DFT results

KNa2SbO4 (I-42m) by r2SCAN+D3(BJ) -> cell volume per atom 16 A^3/atom
BaGeSe3 (P21/c) by r2SCAN+rVV10 -> dNN(Ge–Se) 2.32 angstrom, dNN(Ba–Se) 3.23 angstrom
largely disordered AuZr on amorphous ZrO2 with 7 O/nm² between them by DFT (r2SCAN) (remark: a learned potential made the glass; this method failed its lab check) -> EWF 3.762 eV
Bi2CaS4 (R-3m, rhombohedral) by r2SCAN+rVV10 -> shear modulus 23.7 GPa, elastic modulus (E) 59.0 GPa, Poisson's ratio ν 0.25, theoretical density 5.48 g/cm^3, bulk modulus 35.3 GPa, universal anisotropy 1.3
PdPt6Fe (P4/mmm, tetragonal) by MACE-MPA-0 (machine-learned potential) -> C44 95.78 GPa, ν_VRH 0.356, polycrystalline longitudinal elastic wave velocity vl 4.322 km/s, polycrystalline transverse sound velocity 2.042 km/s, Debye temperature derived from elastic moduli 276.1 K
xenotime HoPO4 by BEEF-vdW (remark: without LO-TO splitting) -> highest phonon wavenumber at q = 0 (without LO–TO splitting) 1011 cm⁻¹; vs experiment: highest zone-centre phonon 1055 cm⁻¹ (295 K, micro-Raman)
GaMnSi (I4/mmm, tetragonal), biaxially strained by +1% in the (001) plane by DFT (r2SCAN) -> cell volume per atom 13 A^3/atom
Sr7Mn4O13 (P21/c) by r2SCAN+U -> cell volume per atom 14 A^3/atom
GaPOSe3 (P1) by DFT (r2SCAN) -> calculated bandgap 2.4 eV
(100) BiPdYb surface (F-43m, cubic), terminated by a half layer of Pd, with YbBi beneath by r2SCAN+rVV10 -> E_vac − EF 4.2 eV
delafossite AgAlO2 (R-3m), +0.8% biaxial strain in the (10-10) plane by r2SCAN+D4 -> E_strained − E_unstrained 1.922 meV per atom, mean in-plane normal stress in the tension-positive convention 3.471 GPa
BeCdSSe (Pmm2) by DFT (LDA) -> bulk modulus B 75 GPa
Ca3Si2As4 (P2_1/c, monoclinic) by DFT (r2SCAN) -> ΔE_hull 0.0 meV per atom, energy of cohesion 4.00 eV atom⁻¹, theoretical density 3.69 g/cm^3
CaLa3Pt3 (R-3) by DFT (r2SCAN) -> N(EF) 0.71 per eV per atom
C6H9NO6 (Cc, monoclinic) by r2SCAN+rVV10 -> hydrostatic pressure coefficient of the energy gap -39.9 meV/GPa, calculated V(dE_g/dV) 0.86 eV, calculated hydrostatic deformation potential of the lowest direct gap (dE/d ln V) 0.63 eV, bulk modulus 21.5 GPa
Zr2MgK2Se6 (C2/m, monoclinic) by r2SCAN+rVV10 -> electron effective mass m* 0.90 m_0
Ir4CaB4 (P4_2/nmc, tetragonal) by DFT (r2SCAN) -> DOS at the Fermi level (SOC included) 0.36 per eV per atom, cohesion energy calculated with SO coupling 6.26 eV atom⁻¹
BiAgYb (P6_3mc, hexagonal) by r2SCAN + spin-orbit coupling (remark: The undoped crystal's own electrons and holes change the coefficient by 10 μV/K or more up to 10²¹ per cm³ at 300 K, up to 10²¹ at 600 K and up to 10²¹ at 900 K, and the second set's often at heavier doping and lower temperature too. Those values, of which some even have their sign reversed, hang on the overlap, and on giving electrons and holes the same relaxation time. r2SCAN can close a real gap) -> intrinsic Seebeck coefficient at 300 K with DOS scattering -82 uV/K, intrinsic Seebeck coefficient at 600 K with DOS scattering -65 uV/K, intrinsic Seebeck coefficient at 900 K with DOS scattering -61 uV/K
Rh2Pt5Cu2 (C2/m) by DFT (r2SCAN) -> E_form -0.1 eV atom⁻¹
In9Ni2Sr (P6/mmm, hexagonal) by DFT (r2SCAN) -> elastic constant C11 84.5 GPa, elastic constant C12 63.8 GPa, elastic constant C13 32.6 GPa, elastic constant C33 93.3 GPa, elastic constant C44 14.1 GPa
In16Co3Sc4 (P4/mmm, tetragonal) by DFT (r2SCAN) -> net magnetization 0.0 μB per atom
(101) W2Ti surface (I4/mmm, tetragonal), 11.9-Å-thick slab by MACE-MPA-0 (machine-learned potential) -> surface formation energy 3.2 J m⁻²
ZrNi5 (Cmmm), -0.8% uniaxial strain along [010] by DFT (r2SCAN) -> a 3.678 angstrom, unit cell dimension b 10.63 angstrom, lattice constant c 3.689 angstrom, theoretical density 8.862 g/cm^3, mean nearest-neighbor separation 2.490 angstrom, shortest Zr nearest-neighbour distance 2.598 angstrom
Y2RhGa3 (P63/mmc) by PET-OMAD-S (machine-learned potential) -> GH 54.85 GPa, Young's modulus E in the Hill approximation 137.8 GPa, C11 147.1 GPa, C12 52.30 GPa, C13 69.53 GPa, C33 181.6 GPa
(101) In4PtRh surface (P4/mmm, tetragonal), terminated by 2 In, with RhPt beneath by DFT (r2SCAN) -> E_vac − EF 4.1 eV
glassy SnInHfZnOx (Sn:In:Hf:Zn = 55:24:14:7) by r2SCAN+rVV10 (remark: a learned potential made the glass) -> density (d) 6.930 g/cm^3, elastic modulus (E) 121.696 GPa, mean cationic coordination number ⟨CN⟩ 5.813, mean nearest-neighbour bond distance 2.089 angstrom, energy of formation -2.033 eV atom⁻¹
RuFeLaBaO6 (I-4, tetragonal) by mBEEF -> DOS within ~0.4 eV of EF 0.234 states/eV per atom, degree of spin polarisation around EF -99.13 %, largest atomic spin magnetic moment 3.960 μ_B
TaErO4 (C2/c, monoclinic) by DFT (r2SCAN) -> mean phonon frequency ⟨ω⟩ for Er atoms 138 cm⁻¹, mean phonon frequency ⟨ω⟩ for Ta atoms 186 cm⁻¹, mean phonon frequency ⟨ω⟩ for O atoms 465 cm⁻¹
(100) MnBiSiO5 surface (C2/c, monoclinic) by DFT (r2SCAN) -> VBM depth below vacuum 5.9 eV
GaPbRbF6 (P312, trigonal) by DFT (r2SCAN) -> splitting of the top two valence bands 1.42 eV
Cu7S3Cl4 (P3m1) by r2SCAN, for the best-conducting or the mean polarisation -> energy of the lowest-lying plasmon mode for the most conducting or the mean polarization 1.85 eV
amorphous Sn71In20Ga9 oxide by r2SCAN+rVV10 (remark: a learned potential made the glass) -> mass per unit volume 6.59 g/cm^3